Simulation summary

compound  space group  case  theory  energy of formation [eV/atom]  experimental value
Cu1.083Ag1.917AsS4  Pmn2_1, orthorhombic  random mixed crystal  r²SCAN  -0.18  -
xenotime thulium(III) phosphate  -  -  HSEsol  -3.31  formation enthalpy -1965 kJ/mol (powder, 298.15 K, oxide-melt solution calorimetry)